barium pyrophosphate in P1 by r2SCAN meta-GGA => elastic modulus c45 -4.7 GPa, elastic modulus c46 0.3 GPa, elastic modulus c56 3.0 GPa
LiMn16O32 in Pm by r2SCAN+U => cell volume per atom 11.1 Å³/atom
Nb3Fe8Cu in R3m by r2SCAN meta-GGA => ⟨V_Bader⟩(Nb) 14.6 Å³, ⟨V_Bader⟩(Fe) 12.6 Å³, ⟨V_Bader⟩(Cu) 13.5 Å³
strontium hexagallate magnetoplumbite, v(O), Wyckoff position 6h (0.82, 0.64, 0.25), at the chemical potential limit most favourable to the defect by r2SCAN with HSE06 band edges (remark: further charges may be stable; By its imaginary polar vibration the perfect crystal would distort at 0 K, and these numbers are for the undistorted form) => defect formation energy at mid-gap -0.25 eV
Ge13C in I-4m2, neutral v(Ge) (site 5 of 7), calculated in a cell of 28 atoms by rev-vdW-DF2 => near-Fermi-level density of states (DOS, window half-width ≈ 0.4 eV) 0.206 states/eV per atom
ZnSb2 in P21/c by r2SCAN + SOC (remark: The undoped crystal's own electrons and holes change the coefficient by 10 μV/K or more up to 10¹⁸ per cm³ at 600 K and up to 10¹⁹ at 900 K, and the second set's often at heavier doping and lower temperature too. Those values hang on the gap, and on giving electrons and holes the same relaxation time. r2SCAN usually makes a gap too narrow. HSE06 gives these bands a gap of 0.80 eV) => σ/τ in the direction of maximum conductivity at zero doping and T = 300 K 0.00016 ×10¹⁸ per Ω m s, σ/τ in the direction of maximum conductivity at zero doping and T = 600 K 0.086 ×10¹⁸ per Ω m s, σ/τ in the direction of maximum conductivity at zero doping and T = 900 K 0.91 ×10¹⁸ per Ω m s, σ2/τ (undoped, 300 K) 5.1e-05 ×10¹⁸ per Ω m s, σ2/τ (undoped, 600 K) 0.023 ×10¹⁸ per Ω m s, σ2/τ (undoped, 900 K) 0.22 ×10¹⁸ per Ω m s
BaSr2Mg2 in P4/mbm by r2SCAN meta-GGA => barium electric field gradient (Vzz) 1.32 ×10²¹ V/m², asymmetry parameter η of the Ba EFG tensor 0.00, unsigned quadrupole coupling constant (QCC) of Ba 7.50 MHz, maximum barium nuclear quadrupole resonance (NQR) frequency 3.75 MHz, strontium electric field gradient (Vzz) 2.58 ×10²¹ V/m², asymmetry parameter η of the Sr EFG tensor 0.78
LiCdBO3 in P-6 by r2SCAN meta-GGA => energy separation ΔE to the next valence band 0.41 eV
Ce2FeO2S2 in C2/m by r2SCAN meta-GGA => distance to the convex hull 83 meV per atom, E_coh per atom 5.97 eV atom⁻¹, ρ 5.70 g/cm³
Im-3m W(100) on P4/mbm Hf3Ge2(100) by r2SCAN+rVV10 => work of interfacial separation 5.09 J/m2, shortest film–substrate distance 2.64 Å, ΔΦ (W relative to Hf3Ge2) 0.79 eV
Mg2Ni3Ge2 in Pmma by r2SCAN meta-GGA => unscreened free-carrier plasma energy ħω_p 3.43 eV, minimum unscreened ħω_p over polarizations 2.39 eV, lowest plasmon energy 16.48 eV, plasmonic quality factor −ε1/ε2 at 633 nm 0.32, solar absorptance of an opaque sample 42 %, luminous transmittance T_lum for a 10 nm thin film 30 %
post-perovskite sodium nickel fluoride by a study of an altermagnet's splitting in HSE06 (with r2SCAN's k-mesh correction) (remark: from a coarse k-mesh) => HSE06 mean altermagnetic band splitting 0.002 eV
ZnTi4N3 in P63/mmc by HSE06 hybrid DFT => calculated band gap 0.00 eV
hambergite (Be2(BO3)(OH)) by r2SCAN meta-GGA => conduction-band effective mass 0.56 m₀
C11H10Cl4N2Pd in P-1 by r2SCAN+rVV10 => distance to the convex hull 242 meV per atom, E_coh per atom 4.72 eV atom⁻¹, ρ 2.08 g/cm³
wolframite-type MgWO4 in P2/c by PBE0 => bulk modulus K 146 GPa [measured: bulk modulus 160 GPa (wolframite, powder, high-pressure x-ray diffraction)]